Calculated properties

formula; symmetry; case; theory; result; measured
Cu3NiYLu5; P4mm; -; DFT (r2SCAN); average volume per atom 21.1 Å³ per atom; -
Ir2GaMnO5F3; Pmn21; -; DFT (r2SCAN); average volume per atom 11.1 Å³ per atom; -
ZnRuLiSb; F-43m; -; r²SCAN+rVV10; "mass density 8.04 g/cm³; cohesive energy 3.11 eV atom⁻¹; D(EF) 0.628 per eV per atom"; -
beta-gallium oxyhydroxide; Pmn21; -; optB86b-vdW; magnetization M 0.00 μB/atom; -
hcp sodium; -; -; DFT-PBEsol; "c13 3.22 GPa; c33 15.30 GPa; c44 2.21 GPa; Poisson's ratio νH in the Hill approximation 0.354; longitudinal wave velocity of the polycrystalline aggregate 3.249 km s⁻¹"; "Na (Im-3m): Poisson's ratio = 0.361 (Voigt-Reuss-Hill average of measured elastic constants); Na (bcc, Im-3m): longitudinal speed of sound = 3310 m/s"
Ac2FeAlO6; Fm-3m; -; r²SCAN+U; "mass density 8.71 g/cm³; energy relative to the most stable decomposition products 12 meV atom⁻¹"; -
RbCu2I3; Cmcm; -; DFT (r2SCAN); E_form -0.71 eV atom⁻¹; -
Ra2BiScO6; Fm-3m; -; DFT (r2SCAN); E_form -2.60 eV atom⁻¹; -
VPbO3; P4mm; -; r²SCAN linear response; Curie-Weiss temperature from linear response -69 K; -
chalcopyrite copper aluminum sulfide; -; -; hybrid DFT (HSE06); calculated lowest direct bandgap 3.16 eV; band gap = 3.5 eV (chalcopyrite, direct)
Th2LaO4N; Imm2; -; DFT (r2SCAN); "mass density 8.30 g/cm³; energy relative to the most stable decomposition products 51 meV atom⁻¹; cohesive energy 7.45 eV atom⁻¹"; -
Sn2CuAuNi4; R-3m; neutral missing gold atom (VAu), 32-site supercell; DFT-PBEsol; electronic DOS in a window of about ±0.4 eV centered on the Fermi energy 0.555 states/eV per atom; -